Simulation summary

formula; symmetry; functional; volume [Å³ per atom]; observed
NO₂Cl; P-42₁m; optB86b-vdW; 18.9; -
zavaritskite (BiOF); -; vdW-DF-cx; 14.4; volume 14.57 Å³/atom (diffraction)
Co₂MnCrO₆(OH)₂; P1; r2SCAN meta-GGA; 7.8; -
AlTiCN; R3m; MACE-MPA-0 (machine-learned potential); 9.6; -